Within HSE06 hybrid DFT, PbNbF6 [C2/m] is found to have a maximum absolute site-projected moment within Nb spheres of 0.49 μB.
Within r2SCAN meta-GGA, MgPd3 [P63/mmc] is found to have a volume-normalised absorption cross-section of a small spherical particle in water over 400–700 nm of 19 μm²/μm³ and a volume-normalised absorption cross-section of a small spherical particle in water over 700–1350 nm of 5.6 μm²/μm³.
Experiment gives KSbS2 (C2/c) a band gap of 1.67 eV (polycrystal, 300 K, database entry flagged as not calculated). Within r2SCAN+rVV10, KSbS₂ [P2/c] is found to have a computed electronic band gap of 1.81 eV.
Within r2SCAN meta-GGA, the (0001) surface of Sc4Ir2Cu [R-3m] (ending in Sc over Ir) is found to have a direction-averaged surface stress (tensile positive) of 2.7 N/m.
Within r2SCAN meta-GGA, YbSe2 [P4/nmm] is found to have a computed band-gap energy (incl. SOC) of 0.00 eV.
Sc₄FeIr [C2/c] was studied in r2SCAN meta-GGA, where its density of states at the Fermi level with spin-orbit coupling equals 0.77 per eV per atom and its cohesive energy per atom with spin-orbit coupling (SOC) equals 4.87 eV per atom.
the CaSc₂O₄ (0 0 1) surface [Pnma] (terminated by O over O and Ca, from the bulk band edges) was studied in r2SCAN meta-GGA, where its conduction band minimum below the vacuum level equals 2.09 eV.
Within HSE06 hybrid DFT, the Ca₂CuF₈ (1 1 0) surface [C2/m] (terminated by F over F and Ca, from the bulk band edges) (remark: The electron affinity lies outside the usual range, so it may be wrong) is found to have a surface ionization energy of 9.55 eV.